Calculated properties

With G0W0 from r2SCAN, we obtain for cubic antiperovskite Mg3NSb (start: r²SCAN) a minimum direct G0W0 band gap (r2SCAN starting point) of 1.86 eV and a r2SCAN-based G0W0 direct–fundamental gap difference of 0.10 eV. Experimentally, Mg3NSb (Pm-3m) has a smallest direct gap of 1.3 eV (film, 295 K, optical absorption onset).

With r2SCAN + spin-orbit coupling, we obtain for BrHRa in #129 a magnitude of the valence-band spin splitting of 0.00 meV, a coefficient α of the SOC-induced valence-band spin splitting of 0.00 eV Å, a spin-orbit-induced spin splitting in the conduction band of 0.00 meV and a spin-splitting parameter α of the conduction band of 0.00 eV Å.

Calculations on chromium tungsten fluoride (Cr4WF12) in #139 with r2SCAN+U yield a B/G of 2.54, a longitudinal speed of sound of 4.84 km s⁻¹, a speed of sound (transverse waves) of 2.46 km s⁻¹, a mean sound velocity v_m of 2.76 km s⁻¹, a T_D of 333 K and a minimum lattice thermal conductivity κ_min of 0.89 W/m-K.

Calculations on intermetallic Sr4RhGa in #15 with r2SCAN yield a principal component of the electric field gradient at the rhodium site of -8.39 ×10²¹ V/m², a principal component of the electric field gradient at the gallium site of 6.60 ×10²¹ V/m², a quadrupole asymmetry parameter for gallium of 0.68, a modulus of the gallium nuclear quadrupole coupling e²Qq/h of 27.3 MHz and a highest-frequency Ga NQR line of 14.7 MHz.

With r2SCAN, we obtain for Fe4Pt5Zn in P4/mmm a saturation magnetisation μ_0M_s of 1.21 T and a DOS spin polarization at E_F of -52 %.

With r2SCAN+U, we obtain for barium chromium tungsten oxide (Ba2CrWO6) in #139 a net magnetization of 0.0 Bohr magnetons per atom.

Calculations on Mg3In4Bi in C2/m with r2SCAN yield a volume per atom of 25 Å³ per atom.

Calculations on ScRh4CuGa2 in P4/mmm with r2SCAN yield a Drude plasma energy ħΩ_p of 3.93 eV, a root-mean-square Fermi velocity of 4.77 ×10⁵ m/s, an interconnect figure of merit ρλ of 16.2 ×10⁻¹⁶ Ω m², a smallest intraband plasma frequency of 3.55 eV, a largest principal plasma frequency of 4.11 eV and a resistivity scaling figure of merit ρλ for the best axis of 15.2 ×10⁻¹⁶ Ω m².